Experimental results

According to lab measurements, LuNi2 (Fd-3m, Z = 8, diffraction) has a unit cell volume of 352 Å³. In the laboratory, YVO4 (I41/amd, 24 atoms per cell, 295 K, powder XRD) shows a unit cell volume of 318 Å³.